First-principles data

crystal; space group; case; functional; remark; result; experimental value
O₃VZn; Cmcm, #63; -; MACE-MPA-0 (machine-learned potential); without LO-TO splitting; highest-frequency Γ mode without LO–TO splitting 900 cm^-1; -
AsCs₂FeO₅; Ama2, #40; -; r2SCAN+U; -; formation energy from the elements -1.83 eV atom⁻¹; -
NaGeP; P63mc; -; DFT-r2SCAN; -; electron effective mass 0.29 m₀; -
Mg3TeO6; R3; -; r2SCAN, with polar phonons by Feynman's polaron; -; electron large-polaron effective mass 0.664 m₀; -
ThY₃; Pm3̄m, #221; -; PET-MAD-S 1.6 (machine-learned potential); -; "G_VRH 18.57 GPa; Young's modulus (Voigt–Reuss–Hill average) 47.31 GPa; maximum zone-centre phonon frequency ω_max of the modelled cell 136.8 cm^-1; alloy formation energy referenced to the Fm3̄m phases of thorium and yttrium 6.742 meV atom⁻¹; ν_VRH 0.274; isotropic aggregate VP 3.060 km s⁻¹"; -
δ-niobium dihydride; -; +2.4% axial strain along [001] at fixed cross-section; DFT-r2SCAN; -; calculated band gap 0.00 eV; -
Be₁₂Ga₂Nb₂Ni₃; R3̄m, #166; -; DFT-r2SCAN; -; total magnetic moment per atom 0.00 Bohr magnetons per atom; -
sodium trifluorozincate; Pm3̄m, #221; -; PET-OMAD-S (machine-learned potential); -; average volume per atom 12.7 A^3/atom; NaZnF3 (Pnma): volume 11.72 Å³/atom (293 K, diffraction)
NaSrAg4; F-43m; -; DFT-r2SCAN; -; total magnetic moment per atom 0.00 Bohr magnetons per atom; -
C₂CrSc; P6₃/mmc, #194; (112̄0) surface plane, thickness t = 4.9 Å; DFT-PBE; doubtful; E_surf 2.53 J/m²; -
CaNi₂P₂; I4/mmm, #139; keeping the CaNi₂Si₂ lattice; MS2; -; DOS within ~0.2 eV of EF 0.460 states/eV per atom; -
rock-salt ZnO; Fm-3m; -; DFT (LDA); -; average volume per atom 9.5 A^3/atom; ZnO (P63mc): volume 11.90 Å³/atom (293 K, diffraction)